First-principles data

SbSiTe3 (R-3); DD-RSH-CAM with spin-orbit coupling; calculated bandgap energy: 0.7 eV [experiment: band gap 0.6 eV (powder, optical absorption edge)]
trigonal RuNi (P3m1); DFT-HSE06; calculated bandgap energy: 0.0 eV
hexagonal V6CuTeSe (P-6), constrained to the Ti6CuTeSe lattice; DFT-PBEsol; calculated bandgap energy: 0.0 eV
monoclinic Cu2MgV2O8 (C2/m); DFT-HSE06; calculated bandgap energy: 3.7 eV
triclinic ordered GaSe0.75S1.25 (P1), +2.4% biaxial strain parallel to (001), zero out-of-plane strain; DFT-r2SCAN; calculated bandgap energy: 1.2 eV
rhombohedral AlRhO3 (R3m); DD-RSH-CAM with spin-orbit coupling; calculated bandgap energy: 4.9 eV
orthorhombic Cd2ZnTe2Se (Cmc21); GW (G0W0@r²SCAN); calculated bandgap energy: 2.0 eV
InGaZnO4 (R3m), +4.5% shear strain between [11-20] and [1-100]; DFT-PBEsol; calculated bandgap energy: 1.1 eV [experiment: unstrained InGaZnO4 (R-3m): band gap 3.27 eV (powder, optical gap)]
orthorhombic SrYb2O4 (Pnma); DFT-HSE06; calculated bandgap energy: 4.5 eV
cubic boron antimonide; HSE06+D3; calculated bandgap energy: 1.2 eV
rhombohedral KYSeTe (R3m); DFT-HSE06; calculated bandgap energy: 2.2 eV
CuAl0.107B0.893Se2 (I-42d), random alloy; DFT-HSE06; calculated bandgap energy: 2.5 eV
BaSrH3Br (P3m1); DFT-HSE06; calculated bandgap energy: 3.0 eV
cubic boron arsenide; DFT-HSE06; calculated bandgap energy: 1.8 eV [experiment: band gap 1.81 eV (cubic)]
cubic MoFeGe (F-43m); DFT-r2SCAN; calculated bandgap energy: 0.1 eV
monoclinic C12H14N6O (Cc); DFT-HSE06; calculated bandgap energy: 5.7 eV
monoclinic Al2SnO5 (P2/m); DFT-HSE06; calculated bandgap energy: 3.9 eV
orthorhombic TiRh8Sn2 (Immm); DFT-HSE06; calculated bandgap energy: 0.0 eV
Ca2BiInS5 (Cmc21), at 4 GPa; HSE12; calculated bandgap energy: 2.7 eV
tetragonal CdTl2SnPo4 (I-42m); r²SCAN+rVV10; calculated bandgap energy: 0.1 eV
CdHfN2 (P3m1); DFT-HSE06; calculated bandgap energy: 2.2 eV
Li2SrNpCl8 (P2/m); DFT-HSE06; calculated bandgap energy: 3.4 eV
rhombohedral ZnMn2SnO6 (R3), spins antiparallel between neighbouring (0001) planes; LC-ωPBE; calculated bandgap energy: 7.4 eV
Rb3TlRe4Te10 (R3); r²SCAN+rVV10; calculated bandgap energy: 1.2 eV
RbLa2Ti2NbO10 (P4mm); DFT-HSE06; calculated bandgap energy: 3.3 eV
tetragonal Re5FeCo4 (P4/mmm); rev-vdW-DF2+SOC (remark: doubtful); calculated bandgap energy: 0.0 eV
monoclinic Ni3Te2 (P21/m); DFT-HSE06; calculated bandgap energy: 0.0 eV
rhombohedral BaGe(IO3)6 (R3); DFT-r2SCAN; calculated bandgap energy: 3.6 eV
cubic NaBaSrO6At (F-43m); DFT-HSE06; calculated bandgap energy: 2.9 eV
orthorhombic Zr3Co2Ir (Cmmm); DFT-r2SCAN; calculated bandgap energy: 0.0 eV
hexagonal BaPd3Au2 (P6/mmm); DFT-HSE06; calculated bandgap energy: 0.0 eV
hexagonal SmAgPb (P63mc); DFT-PBEsol; calculated bandgap energy: 0.0 eV